Q: What does PBEsol give for a 2D sheet of GeBi₂Te₄?
A: The EA is 4.2 eV.

Task: estimate the r2SCAN+rVV10 result for Sc3PS3 (space group Pm-3m).
Answer: volumetric mass density 3.12 g/cm^3, decomposition energy ΔE_d (compound minus competing phases) 109 meV/atom and atomisation energy per atom 5.59 eV per atom

Task: estimate the r²SCAN result for Sr2ScRuO6 (space group P21/m).
Answer: site magnetic moment (max.) 1.47 μB, μ_0M_s 0.00 T and lowest energy among non-FM spin configurations, referenced to FM -53 meV per magnetic atom
In the lab, Sr2ScRuO6 (P21/c) shows an ordered moment of 1.97 μB (for Ru, 3 K, neutron powder diffraction).

Task: estimate the HSE06 with spin-orbit coupling result for Zr₂N₂ICl (space group R3m).
Answer: calculated energy band gap 1.1 eV

Task: estimate the r²SCAN result for BaGeTeO₆ (space group P312).
Answer: ε_∞ (r2SCAN) 3.24

Task: estimate the PET-OMAD-S (machine-learned potential) result for NiAs-type ScTe (space group P6₃/mmc).
Answer: incompressibility 63 GPa

Q: What does r2SCAN+rVV10 give for Pb₂WO₅ (space group P4mm)?
A: The net magnetization is 0.0 μB per atom.

Task: estimate the r²SCAN result for a neutral barium vacancy (VBa) in cubic BaZrO₃ (space group Pm3̄m) (periodic cell with 40 atoms) (remark: doubtful: the moment doesn't fit the electron count, so bands are partly filled on this k-mesh).
Answer: total magnetization of the cell 0.666 μB and highest spin magnetic moment among all atomic sites 0.033 μB